Formula	Space group	Case	experiment	Functional	Remark	Result
Zn2PbSiP4	I-4	temperature: 300, mass of: Pb, mass: 118.7	-	Boltzmann equation in the hybrid HSE06, with Pb's mass set to 118.7	-	⟨κl⟩ (300 K, BTE, HSE06, one element assigned a different mass) 22.30 W/m-K; largest eigenvalue of the κl tensor at 300 K (Peierls–Boltzmann equation, HSE06, mass of one species rescaled) 23.08 W/m-K; lattice thermal conductivity along the least conductive direction at 300 K (BTE, HSE06, atomic mass of one element changed) 20.74 W/m-K; ratio of maximum to minimum directional lattice thermal conductivity at 300 K from the Boltzmann transport equation with HSE06 and a modified atomic mass for one element 1.11; average isotopically pure lattice thermal conductivity at 300 K (BTE, HSE06, atomic mass of one element changed) 22.88 W/m-K; mean relative phonon linewidth at 300 K (BTE, HSE06, one element's mass changed) 0.86 %
ScMoAl2	Immm	-	-	r2SCAN	-	mean interband ε″ (800–2500 nm) 18
Ca3Sn2O7	I4/mmm	-	-	PBEsol	-	minimum optical phonon frequency ω_min at the Γ point (imaginary modes negative) -129.4 1/cm
CeNi	Cmcm	+0.5% uniaxial strain along [010]	-	HISS	-	electronic density of states near the Fermi level (within about 0.2 eV) 0.604 states/eV per atom; avg. Fermi velocity vF 3.249 10⁵ m/s
Ti6C3N2	C2/m	-	-	r2SCAN	-	average on-site harmonic force constant for titanium 275 N/m; average on-site harmonic force constant for carbon 274 N/m; average on-site harmonic force constant for nitrogen 231 N/m
langasite-type Sr3Al3NbSi2O14	-	-	-	r2SCAN	-	strontium phonon band centre 134 1/cm; aluminum phonon band centre 461 1/cm; niobium phonon band centre 252 1/cm; silicon phonon band centre 594 1/cm; oxygen phonon band centre 479 1/cm
LiHg2BSe4	I-4	-	-	PBEsol	-	isotropic shear modulus μ (Hill approximation) 19.53 GPa; Hill-averaged Young's modulus 51.88 GPa; single-crystal elastic constant C11 70.36 GPa; single-crystal elastic constant C12 44.30 GPa; single-crystal elastic constant C13 40.00 GPa
ZnS	-	interstitial Mn diffusion, zinc-blende, q = +2, unpaired electrons: 5	-	r2SCAN	this method missed its lab check	migration energy barrier for 3D percolation 0.82 eV
alpha-Mg2GeO4	-	point defect Mg_i, defect formation energy minimized over growth conditions	-	r2SCAN with HSE06 band edges	further charges may be stable	formation energy E_f of the defect with charge +2 for a Fermi level at the top of the valence band -3.79 eV; formation energy E_f of the defect with charge +1 for a Fermi level at the top of the valence band 0.63 eV; formation energy E_f of the defect with charge 0 for a Fermi level at the top of the valence band 5.16 eV
PuNiIr	Imma	-	-	r2SCAN	-	D(EF) 1.17 per eV per atom
Mg2FeInMo2O8	Imm2	-	-	r2SCAN+U	-	ρ 5.47 g/cm³
BaSrPtBr	P21/m	on the lattice of BaSrPtI	-	r2SCAN	-	minimum optical phonon frequency ω_min at the Γ point (imaginary modes negative) 30.83 1/cm
wurtzite AlN	P6_3mc	C_N–C_N	-	HSE06	-	net magnetic moment of the defect with charge 0 0 μB; net magnetic moment of the defect with charge -1 1 μB; net magnetic moment of the defect with charge -2 0 μB
Mg2SnGeP4	I-4	-	-	r2SCAN	-	dω/dP of the highest-frequency phonon 8.3 cm-1/GPa; Grüneisen parameter of the highest-frequency mode 1.46; minimum mode Grüneisen parameter γ_min (ω ≥ 50 cm-1) -1.3; K 67 GPa
HgIn2NpBr6	R3	-	-	r2SCAN+rVV10	-	ΔE to next VB (same spin) 0.15 eV
Mg2ScNbO6	R3	-	-	r2SCAN	-	one-dimensional r.m.s. amplitude of vibration of magnesium atoms at 298 K 0.074 angstrom; one-dimensional r.m.s. amplitude of vibration of scandium atoms at 298 K 0.064 angstrom; one-dimensional r.m.s. amplitude of vibration of niobium atoms at 298 K 0.057 angstrom; one-dimensional r.m.s. amplitude of vibration of oxygen atoms at 298 K 0.073 angstrom
PdAu2Zn3	P4/mmm	-	-	r2SCAN	-	energy width ΔE of the hyperbolic window 0.00 eV; mean interband ε″ (800–2500 nm) 25
GaAl2SbAs2	Imm2	-	-	MVS	-	CBM effective mass 0.35 m₀
Ca3Cu2Zn2P4	P-3m1	-	-	r2SCAN	-	calcium phonon band centre 178 1/cm; copper phonon band centre 150 1/cm; zinc phonon band centre 137 1/cm; phosphorus phonon band centre 265 1/cm
TiRhCu2	I4/mmm	-	-	r2SCAN	-	electronic density of states near the Fermi level (within about 0.2 eV) 0.392 states/eV per atom; avg. Fermi velocity vF 4.130 10⁵ m/s; polarization-averaged intraband plasma energy 4.327 eV; Drude ħω_p (ab-plane component) 4.725 eV; Drude plasma energy ħω_p along the c axis 3.391 eV; product of resistivity and electron mean free path, averaged over directions 14.36 10⁻¹⁶ Ω m²
CaAs4	P2_1/c	-	-	HSE06	-	calculated minimum direct band gap 1.540 eV; hole effective mass mh* harmonically averaged over directions 0.693 m₀
L10 NiFe	-	biaxially strained by +1% in the (110) plane	unstrained NiFe (alloy, Fm-3m): saturation moment per atom 1.64 μB (magnetic induction)	LDA	-	magnetization M 1.6 μB/atom
Ga2AsSb (001) covered by V3Si	-	-	-	r2SCAN	-	interfacial energy γ 1.17 J/m2
Sc2Co2Al	Immm	-	-	r2SCAN	-	largest local moment 0.83 μB; μ_0M_s 0.00 T; absolute value of the spin polarization at EF 0.00 %; energy change from FM to the most stable non-FM ordering -7 meV per magnetic atom